Computed values

crystal  symmetry  system  theory  remark  theoretical bandgap [eV]  experimental value
AgBiCr4O14  I4  -  G0W0 with spin-orbit coupling  -  3.21  -
Mg2Pt3Ta  P4/mmm  -  r2SCAN  -  0.00  -
SrZnCdF6  P312  +1% biaxial strain in the (0001) plane  MN15  -  8.19  -
MgO8V4  Pm  -  HSE06  -  1.43  -
PbSnS2  R-3m  +1.5% biaxial strain in the (0001) plane, other dimensions held  HSE06  doubtful  0.33  unstrained PbSnS2 (Pnma): optical gap = 1.05 eV
Ba3TiP3  Cmce  -  HSE06  -  0.00  -
MnO3Tl  C2/c  -  HSE06  -  1.22  -
AuCl2IK4  P2/m  -  HSE06  -  3.64  -
SSeSn  P2/m  -  DD-RSH-CAM  -  1.68  SSeSn (alloy, P-3m1): band gap = 1.59 eV (nanostructure, diffuse reflectance)
Au2PtZn  I-4m2  -  HSE06  -  0.00  -
CeI6LiNa2  R3  -  HSE06  -  4.17  -
AgRbS  Cmcm  -  HSE06  -  3.02  -
H6K2NaRh  P-3m1  -  HSE06  -  4.46  -
C4HN5  P21/c  at 2 gigapascals  DD-r²SCANH  -  6.46  -
triclinic silver dimolybdate  -  +2% (100) biaxial strain, out-of-plane dimension fixed  r²SCANh  -  3.29  unstrained Ag2Mo2O7 (P-1): band gap = 2.63 eV (diffuse reflectance)
Al2MgSe4  I-4  -  PBEsol  -  2.63  -
Al3BaLiN4  P42/m  -  r2SCAN  -  2.75  -
Co4Ga3Zn(10-10) surface  R-3m  3.5 Å thick  HSE06  -  0.00  -
Cu2SnZr  P63/mmc  -3.6% (0001) biaxial strain, out-of-plane dimension fixed  SOGGA  -  0.00  -
Sr3CaRh8  R3m  -  HSE06  -  0.00  -
Cl8Pu2RbTl  P2/m  -  HSE06  -  3.59  -
PdAuO2  R-3m  -  HSE06  -  0.00  -
La2Pa2O7  Fd-3m  -  HSE06  -  1.04  -
barium zirconium selenide (BaZrSe3)  Pnma  -  r²SCANh  -  1.13  -
CuAu-type copper indium sulfide  -  +0.5% (001) biaxial strain  HSE06  -  1.17  unstrained CuInS2 (I-42d): band gap = 1.53 eV (bulk)
N4SiZr2  Fd-3m  -  HSE06  -  0.00  -
B2CrV  Amm2  at 10 gigapascals  LDA  -  0.00  -
Br6InMnSc  P312  -  HSE06  -  2.98  -
C2H6N10O2  P-1  at 3 gigapascals  evGW0@r²SCAN  -  5.82  -
C2GeSi  Ama2  -  HISS  -  0.00  -
LiTaTe2  P63/mmc  -  PBEsol  -  0.56  -
bismuth scandate (BiScO3)  R3c  -  HSE06  -  4.29  -